Calculated properties

## Ba2SrGe6 in Immm
r2SCAN results
average volume per atom: 30.6 A^3/atom

## PbVO3Cl in Pnma
r2SCAN results
r²SCAN bandgap excluding SOC: 2.29 eV
experiment: band gap 2.25 eV (powder, diffuse reflectance)

## Y4RuCu in C2/c
r2SCAN results
principal component of the electric field gradient at the ruthenium site: 13.2 ×10²¹ V/m²
asymmetry parameter of the electric field gradient at Ru: 0.66
size of the Ru NMR quadrupolar coupling CQ: 147 MHz
highest Ru NQR frequency: 41.1 MHz
principal component of the electric field gradient at the copper site: 3.20 ×10²¹ V/m²
asymmetry parameter of the electric field gradient at Cu: 0.56

## Ni3IrSi2 in Pmc21
r2SCAN results
average interband ε₂ between 800 and 2500 nm: 33

## Li4FeNbO6 in C2
r2SCAN+U results
electron effective mass m*: 14.00 m₀

## InRh5S8 in F-43m
r2SCAN results
real part of the relative permittivity at 633 nm: 8.3
ε2 at 633 nm: 17

## Ga2AlAsSe3 (010) in Cm, Ga2AlAsSe3 termination above Ga2AlAsSe3
r2SCAN+rVV10 results
direction-averaged surface stress (tensile positive): 0.2 N/m

## CsCuIrBr6 in C2
r2SCAN+rVV10 results
formation enthalpy: -0.72 eV/atom

## P4S6 in P2_1/m
r2SCAN+rVV10 results
calculated minimum direct energy gap: 2.36 eV

## Pb3O2(CO3) in Pnma
r2SCAN+rVV10 shifted to the HSE06 gap results
photon energy hν at the 1 per micron onset of direct absorption: 3.71 eV
calculated offset of the absorption onset above the band gap: 0.19 eV
photon energy hν at the 10 per micron onset of direct absorption: 4.08 eV
α at 589 nm (direct transitions only): 0.00 per μm
η_max of an ideal 0.5 μm thick solar cell (direct transitions only): 0.5 %

## UFeH6 in C2/m
r2SCAN results
effective valence band density of states (300 K): 6.2e+20 per cm³
splitting between the top valence band and the next same-spin band: 0.04 eV
ΔE to VB top of opposite spin: 0.85 eV

## Co8Ga in I4/mmm
r2SCAN results
formation enthalpy: -0.02 eV/atom

## Zn2SnS4 in I-42m
r2SCAN+rVV10 results
formation enthalpy: -0.73 eV/atom

## LiAu3Sn4 in P63mc
r2SCAN results
ħω_p (intraband, unscreened): 4.61 eV
smallest eigenvalue of the unscreened plasma frequency tensor: 3.48 eV
ħω of the lowest plasmon: 12.66 eV
plasmonic FOM (−Re ε/Im ε) at 633 nm: 0.52
fraction of incident sunlight absorbed by an opaque specimen: 28 %
visible light transmittance of a 10 nm film: 15 %

## CaNpBr6 in C2/m
r2SCAN+rVV10 results
absolute local spin moment on Np including SOC: 2.81 μ_B

## Sc4RuAu3 in P4/mmm
r2SCAN results
ρλ product along the least favorable axis: 14.1 ×10⁻¹⁶ Ω m²

## K5CmMo4O16 in P2/m
HSE06 results
calculated band-gap energy: 5.01 eV

## Sc4In3Al in P4/mmm
r2SCAN results
bulk modulus: 74 GPa

## MgCoSb in F-43m
r2SCAN results
crystallographic density Dx: 6.292 g/cm3
average nearest-neighbor distance ⟨dNN⟩: 2.600 angstrom
cell parameter a: 6.004 angstrom
mean Co-site bond distance (CN = 8): 2.600 angstrom

## phenacite-type Ge3N4, N 1s core-level photoemission
HSE06 results
core-level binding energy referenced to the VBM: 395.21 eV

## Fe5Ni7 in P4/mmm
r2SCAN results
average volume per atom: 11.0 A^3/atom

## BaCa6O(PO4)4 in R-3m, n-type conduction
HSE06 + spin-orbit coupling results
maximum S²σ/τ at 300 K: 3.1 ×10¹⁰ W/(m K² s)
maximum S²σ/τ at 600 K: 8.1 ×10¹⁰ W/(m K² s)
maximum S²σ/τ at 900 K: 13 ×10¹⁰ W/(m K² s)

## LiBiIn2O6 in R3
r2SCAN results
electron effective mass m*: 0.27 m₀

## wurtzite-derived BeSiN2, Si 2p core-level photoemission, reference: silicon, in space group 227
r2SCAN results
core-level binding energy referenced to the VBM: 99.07 eV
core-level shift (CLS): 0.28 eV
initial-state contribution to the binding energy shift: -1.23 eV
relaxation contribution to the binding energy shift: 1.51 eV